Sr6Au5Sn (Immm)
functional: r2SCAN meta-GGA
energy above the convex hull: 67 meV/atom
cohesive energy of the solid: 3.35 eV atom⁻¹
Fermi-level density of states: 0.57 per eV per atom
band value of the electronic specific heat coefficient: 16.2 mJ/(mol K²)
volumetric mass density: 7.87 g/cm^3
ΔH_f (incl. SOC): -0.741 eV atom⁻¹

epsilon-silver vanadium oxide (Ag2V4O11)
functional: r2SCAN meta-GGA
vib. entropy (50 K): 37 J/(mol K)
vib. entropy (100 K): 109 J/(mol K)
vib. entropy (200 K): 250 J/(mol K)
vib. entropy (298 K): 367 J/(mol K)
vib. entropy (600 K): 617 J/(mol K)
vib. entropy (1000 K): 821 J/(mol K)

ZrRhAl5 (P4/mmm)
functional: r2SCAN meta-GGA
energy above the convex hull: 6 meV/atom
cohesive energy of the solid: 4.84 eV atom⁻¹
Fermi-level density of states: 0.28 per eV per atom
band value of the electronic specific heat coefficient: 4.55 mJ/(mol K²)
volumetric mass density: 4.64 g/cm^3

AlB3C3 (No. 182)
functional: r²SCAN, harmonic, at constant volume
harmonic heat capacity C_V at 298 K (r2SCAN): 83.3 J/(mol K)

ordered Ta0.5Nb0.5Zn (No. 123)
functional: r2SCAN meta-GGA
energy above the convex hull: 99 meV/atom
cohesive energy of the solid: 4.41 eV atom⁻¹
Fermi-level density of states: 0.41 per eV per atom
band value of the electronic specific heat coefficient: 1.92 mJ/(mol K²)
volumetric mass density: 10.63 g/cm^3
ΔH_f (incl. SOC): -0.076 eV atom⁻¹

Zn2Ge3O8 (No. 12)
functional: r²SCAN, harmonic, at constant volume
harmonic heat capacity C_V at 298 K (r2SCAN): 233 J/(mol K)

Y2FeIr4P3 (No. 115)
functional: r2SCAN meta-GGA
energy above the convex hull: 35 meV/atom
cohesive energy of the solid: 6.17 eV atom⁻¹
Fermi-level density of states: 0.21 per eV per atom
band value of the electronic specific heat coefficient: 4.9 mJ/(mol K²)
volumetric mass density: 11.33 g/cm^3
ΔH_f (incl. SOC): -1.001 eV atom⁻¹

La4CuO7 (No. 12), uniaxial strain ∥ [100]: +0.8%
functional: PBEsol+DMFT
Sommerfeld coefficient γ: 2.53 mJ/(mol K²)

ZnMn2O6 (No. 162)
functional: r²SCAN+U
constant-volume heat capacity at 50 K: 19.8 J/(mol K)
constant-volume heat capacity at 100 K: 61.2 J/(mol K)
constant-volume heat capacity at 200 K: 131.4 J/(mol K)
constant-volume heat capacity at 298 K: 170.1 J/(mol K)
constant-volume heat capacity at 600 K: 207.9 J/(mol K)
constant-volume heat capacity at 1000 K: 218.7 J/(mol K)

cubic Laves phase YCo2 (No. 227), under biaxial strain of +0.8% in the (111) plane
functional: PBEsol+DMFT
Sommerfeld coefficient γ: 12.090 mJ/(mol K²)
measured: unstrained YCo2 (Fd-3m): Sommerfeld coefficient 36.3 mJ/(mol K²)

ordered ScZr0.5Ti0.5Co2 (No. 123), under biaxial strain of +1.2% in the (100) plane
functional: PBEsol+DMFT
Sommerfeld coefficient γ: 18.092 mJ/(mol K²)

CrPd9Bi2 (No. 123)
functional: r2SCAN meta-GGA
energy above the convex hull: 10 meV/atom
cohesive energy of the solid: 3.95 eV atom⁻¹
Fermi-level density of states: 0.53 per eV per atom
band value of the electronic specific heat coefficient: 15.0 mJ/(mol K²)
volumetric mass density: 12.04 g/cm^3
ΔH_f (incl. SOC): -0.165 eV atom⁻¹